Calculated properties

Formula & Space group & expt. & Method & Result \\
\hline
HgMgCs$_{2}$F$_{6}$ & No. 166 & - & HSEsol & calculated minimum direct band gap 5.12 eV; calculated E$_{g}$ (with SOC) 5.02 eV; theoretical density 5.78 g/cm3; E$_{compound}$ − E$_{competing}$ phases 9 meV per atom \\
NiLiO$_{2}$ & No. 14 & NiLiO2 (R-3m): band gap = 0.4 eV (powder) & r2SCAN & calculated minimum direct band gap 0.88 eV \\